| Crystal | Symmetry | Case | experiment | Theory | Result |
|---|---|---|---|---|---|
| La2Zr2O7 | Fd-3m | - | formation enthalpy = -4102 kJ/mol (powder, 298 K, high-temperature oxide melt drop solution calorimetry) | vdW-DF-cx | formation energy per atom -3.63 eV/atom |
| AlMg14La | Amm2 | - | - | r²SCAN | unscreened plasma frequency 4.09 eV; Fermi velocity v_F (rms) 6.15 ×10⁵ m/s; ρ_0λ product 19.6 ×10⁻¹⁶ Ω m²; minimum unscreened plasma frequency 3.06 eV; maximum Drude plasma frequency 4.54 eV; resistivity–mean free path product along the best axis 16.3 ×10⁻¹⁶ Ω m² |
| 1T-NbSe2 | P-3m1 | -1.2% uniaxial strain along [1-100] | unstrained NbSe2 (1T, P-3m1): a = 3.53, c = 6.29 Å; unstrained NbSe2 (P63/mmc): density = 6.48 g/cm³ | r²SCAN+D3(BJ) | lattice parameter a 3.453 Å; c lattice constant 6.257 Å; crystallographic density D_x 6.400 g/cc; average distance from each atom to its closest neighbor 2.592 Å; distance from niobium to the closest atom in its first coordination shell 2.592 Å; longest center-to-vertex distance in the Nb coordination polyhedron 2.598 Å |
| cobalt pentlandite (Co9S8) | - | - | - | r²SCAN | net magnetic moment μ 0.00 μB per atom |
| I-42d AgAlS2(101) on R-3m LaCuO2(01-12) | - | - | - | r²SCAN+rVV10 | ideal work of separation (W_sep) 1.37 J/m²; shortest distance across the interface 1.76 Å; interface dipole Δ 2.13 eV |
| Sc5S2 | C2/c | - | - | r²SCAN | formation energy per atom -1.12 eV/atom |
| LiAg(NO3)2 | C2/c | - | - | r²SCAN | V_zz at the N nucleus -0.93 ×10²¹ V/m²; EFG asymmetry (N) 0.16; absolute value of the nuclear quadrupole coupling constant of nitrogen 0.462 MHz; highest N NQR frequency 0.365 MHz |
| YScB2O6 | R-3 | - | - | diffusion Monte Carlo on cohesion (with LDA's fixed nodes, against r²SCAN) | ΔE_coh (DMC − DFT) 0.03 eV/atom |
| (110) Ta2Ca2O6F surface | Fd-3m | terminated by half a layer of O over half a layer of CaTa, half a layer of O and CaTaO2F | - | r²SCAN | mean of the two principal surface stresses (tension positive) 2.0 N/m |
| Ga2Ir2Sr | Fddd | - | - | r²SCAN | abs. cross section per particle volume (small sphere in water, 400–700 nm) 15 μm²/μm³; abs. cross section per particle volume (small sphere in water, 700–1350 nm) 6.5 μm²/μm³ |
| calcium zirconium selenide | P21/m | - | - | r²SCAN | volume 26.9 A^3/atom |
| (001) epsilon-SnCu3 surface | Pmmn | - | - | r²SCAN | surface energy σ 0.89 J/m² |